Computed values

| crystal | symmetry | case | experiment | method | V/N [Å3/atom] |
|---|---|---|---|---|---|
| Cs2InI5 | I4mm, tetragonal | - | - | r2SCAN+rVV10 | 50 |
| Ca2OF2 | P-3m1, trigonal | - | - | DFT-LDA | 13 |
| Ca6Cu2Al | Immm | - | - | DFT (r2SCAN) | 29 |
| Hg2SeTe | R3m | - | - | PET-MAD-S 1.6 (machine-learned potential) | 33 |
| MgTiIrGa | F-43m, cubic | - | - | DFT (r2SCAN) | 15 |
| Mg8FeGa8Al7O32 | C2, monoclinic | - | - | DFT (r2SCAN) | 10 |
| AgAuCu4 | C2/m | -0.5% uniaxial strain along [010] | - | PET-MAD-S 1.6 (machine-learned potential) | 14 |
| Sn2PbSi5 | Cm, monoclinic | - | - | hybrid DFT (HSE06) | 26 |
| Sn2TaNbTe4 | P-6m2, hexagonal | - | - | r2SCAN+rVV10 | 28 |
| niobium disulfide | I4_1/a, tetragonal | - | - | hybrid DFT (HSE06) | 20 |
| PtIn | R-3m, rhombohedral | - | - | DFT (r2SCAN) | 18 |
| Cs2SrI4 | C2/m, monoclinic | - | - | r2SCAN+rVV10 | 48 |
| Ba2SbAsO7 | Imma | - | - | DFT (PBEsol) | 14 |
| SrCu2O3 | Cmmm, orthorhombic | - | - | DFT (r2SCAN) | 13 |
| Ag2GeS3 | P2_1/c, monoclinic | - | Ag2GeS3 (Cmc21): volume = 22.06 Å³/atom (diffraction) | DFT (r2SCAN) | 22 |
| Ta2MnSi3 | P6_3/mmc, hexagonal | - | - | DFT (r2SCAN) | 13 |
| Hf2MoAs6 | C222, orthorhombic | - | - | PET-OMAD-S (machine-learned potential) | 17 |
| phosphorus | Amm2, orthorhombic | -1% biaxial strain in the (001) plane | unstrained P (Cmce): volume = 19.03 Å³/atom (293 K, diffraction) | DFT-LDA | 19 |
| Ba2CaCu2Tl2O8 | I4/mmm | at 8 GPa | Ba2CaCu2Tl2O8 (I4/mmm) at ambient pressure: volume = 14.52 Å³/atom (diffraction) | SG4 | 13 |
| Cu2FeRh3O7 | P6_3/mmc, hexagonal | - | - | r2SCAN+U | 11 |
| sulfur dioxide | P2_12_12_1, orthorhombic | - | SO2 (Aea2): volume = 18.45 Å³/atom (143 K, diffraction) | rVV10 | 17 |
| Fe2TaGe | Fm-3m, cubic | - | - | DFT (r2SCAN) | 13 |
| Sc2SbP | P6_3/mmc, hexagonal | - | - | DFT (r2SCAN) | 22 |
| Bi4P2Se3 | P-3m1, trigonal | - | - | PBEsol+D3(BJ) | 25 |
| Ti2NbWC3 | Cm, monoclinic | -1.2% biaxial strain in the (001) plane | - | DFT (r2SCAN) | 11 |
| HgCd(CO3)2 | C2/c, monoclinic | - | - | DFT (r2SCAN) | 12 |
| dibasic lead sulfate | Cmcm, orthorhombic | - | Pb3O2(SO4) (P21/m): volume = 16.23 Å³/atom (diffraction) | r2SCAN+rVV10 | 18 |
| La2CdPdO6 | P2_1/c, monoclinic | - | - | DFT (r2SCAN) | 14 |
| TiIrSi2 | Pmc21 | - | - | DFT (PBEsol) | 14 |
| Ag0.75Cu0.25InSe2 | I-42d | random alloy | - | r2SCAN+rVV10 | 27 |
| magnesium cyanamide | R-3m, rhombohedral | +2% uniaxial strain along [0001] | - | DFT (PBEsol) | 11 |
| Mg2Pd5Au2 | C2/m, monoclinic | - | - | DFT (r2SCAN) | 16 |